DFT results

compound  symmetry  case  functional  remark  result  expt.
VSe2  R-3m, #166  in the unit cell of SnSe2  SCAN+rVV10  -  near-Fermi-level density of states (DOS, window half-width ≈ 0.2 eV) 0.772 states/eV per atom; spin polarisation in the vicinity of the Fermi level 78.92 %; highest spin moment of any atom 1.677 μB  -
2H-NbS2  P63/mmc  Re substituting for Nb, 12.5% Re  DFT-r2SCAN  doubtful: the cells may differ in a second way, such as a distortion that only some of them made, so their differences needn't come from the stated change  near-Fermi-level density of states (DOS, window half-width ≈ 0.4 eV) 0.478 states/eV per atom  -
Cu2CdSiTe2S2  Fmm2, #42  T/K = 300  DFT-r2SCAN  -  phonon frequency at which cumulative κ_lat reaches 50% of the total 29 cm⁻¹; phonon frequency at which cumulative κ_lat reaches 90% of the total 61 cm⁻¹  -
BaCaPd2P2  P-3m1, #164  -  DFT-r2SCAN  -  occupation n_5p per Ba atom 6.0; DOS-weighted average of E − EF over occupied Ba 5p states -13.22 eV; occupation n_4d per Pd atom 9.4; DOS-weighted average of E − EF over occupied Pd 4d states -3.08 eV; occupation n_3p per P atom 4.3; DOS-weighted average of E − EF over occupied P 3p states -2.65 eV  -
Al(111) on an YF3(111) substrate  -  -  r2SCAN+rVV10  this method failed a lab check: a work of adhesion's change between two substrates  reversible work per unit area to separate the interface into two free surfaces 0.50 J/m^2; work of adhesion (lesser of the work of separation and twice the metal surface energy) 0.50 J/m^2; θc 121 degrees  -
AlP(111)A (F-43m)/GaAs(111)B (F-43m) heterojunction, fit 3  -  -  DFT-HSE06  not checked against measurements  barrier height for holes going from AlP to GaAs -1.24 eV  -
Zn2SnSiN4  Pmn21, #31  O at the N position, Wyck. 2a, frac. coords. 0 0.68 0.33  DFT-HSE06  -  (+1/0) charge transition level above the VBM 2.52 eV; (+1/0) charge transition level below the CBM 0.03 eV  -
Ni6ZnIn  P4/mmm, #123  -  DFT-r2SCAN  -  bulk modulus B0 182 GPa  -
Zr6NiSi2  P-62m  -  DFT-r2SCAN  -  avg. Bader charge (Zr) 1.01 e; avg. Bader charge (Ni) -2.07 e; avg. Bader charge (Si) -1.99 e  -
CsMgPO4  Pnma  -  DFT-r2SCAN  -  m*h,∥c 2.1 mₑ; effective mass of holes in the b direction 2.1 mₑ; a-axis hole mass mh,a 25 mₑ  -
Mg4Ir2InSi  P-6m2, #187  -  DFT-r2SCAN  -  imaginary dielectric function ε2 (interband only) at 3 eV 7.4; imaginary dielectric function ε2 (interband only) at 5 eV 8.9  -
V3Sn  Cmcm, #63  -  DFT-r2SCAN  -  dNN(V–V) 2.46 Å; nearest-neighbour bond length d(V–Sn) 2.75 Å  -
Ca6ZrSe8 (210) surface  Fm-3m, #225  terminated by Se over 2 Ca (out of Ca2ZrSe2), Se, Ca2Se2 (out of Ca4Se2) and Se, from the bulk band edges  r2SCAN+rVV10  -  CBM depth below vacuum 3.12 eV  -
ThO2  Fm-3m  -  DFT-r2SCAN  -  lowest zone-center optical phonon frequency (negative if imaginary) 272.7 cm⁻¹; average lattice thermal conductivity at 300 K 15.62 W/(m·K); average κL at 300 K (isotopically pure) 15.63 W/(m·K)  thermal conductivity 10 W/(m K)
Ba3Al2Ge2  Immm  -  DFT-r2SCAN  -  average on-site harmonic force constant for barium 50 N/m; average on-site harmonic force constant for aluminum 92 N/m; average on-site harmonic force constant for germanium 71 N/m  -
TiNb5  Cmmm  -  DFT-r2SCAN  -  resistivity × MFP, worst axis 7.42 ×10⁻¹⁶ Ω m²  -
K2GeF2Cl4  I4/mmm, #139  -  SevenNet-l3i5 (machine-learned potential)  -  lowest zone-center optical phonon frequency (negative if imaginary) -40.67 cm⁻¹  -
Ti3Se5  P-1  neutral Se vacancy (site 4 of 5), 32-atom cell  GFN1-xTB (tight binding)  -  near-Fermi-level density of states (DOS, window half-width ≈ 0.4 eV) 2.582 states/eV per atom  -
InGa2As3  Cc, #9  one gallium and one indium atom with their lattice sites swapped, charge: 0  r2SCAN+rVV10  -  formation energy of a pair of neighbouring anti-site defects 0.05 eV  -
MgMn2Pd5  I4/mmm, #139  -  DFT-r2SCAN  -  ΔHf -0.52 eV atom⁻¹  -
double perovskite La2NiTiO6  -  -  r2SCAN+U  -  E above hull 0.0 meV atom⁻¹; ρ 6.55 g cm⁻³  -
wurtzite-derived Zn2PN3  -  -  optB86b-vdW  -  calculated band gap 2.63 eV  band gap 4.2 eV (powder, N K-edge X-ray emission and absorption spectroscopy)
In2Ti2O7  C2/m, #12  negative charge carriers (e⁻)  HSE06 + SOC  -  S (900 K, doping 1e+18 cm⁻³) -740 μV K⁻¹; S (900 K, doping 1e+19 cm⁻³) -542 μV K⁻¹; S (900 K, doping 1e+20 cm⁻³) -348 μV K⁻¹; S (900 K, doping 1e+21 cm⁻³) -173 μV K⁻¹  -
Ti3Se4(10-10) (P63/m)/Ru(0001) (P63/mmc) interface  -  -  r2SCAN+rVV10  -  work per unit area to separate the interface into two free surfaces 2.21 J/m^2; shortest film–substrate distance 2.43 Å; Φ(Ti3Se4) − Φ(Ru) -1.51 eV  -